Calculated properties

Q: What does HSE06 give for KBi2CuS4 (Cmc2_1)?
A: The calculated energy gap is 1.4 eV.

Task: estimate the LAK result for A-La2O3 (uniaxially strained by -1.2% along [0001]).
Answer: calculated energy gap 4.2 eV
In the lab, unstrained La2O3 (P-3m1) shows a band gap of 5.4 eV (single crystal, optical absorption edge).